Simulation summary

| Crystal | System | Functional | Remark | Highest-frequency Γ mode without LO–TO splitting [cm-1] | lab value |
|---|---|---|---|---|---|
| zinc-blende BeSe | under an applied pressure of 10 GPa | GFN1-xTB (tight binding) | without LO-TO splitting | 629 | BeSe (F-43m): highest zone-centre phonon 501 cm⁻¹ (film, Raman scattering) |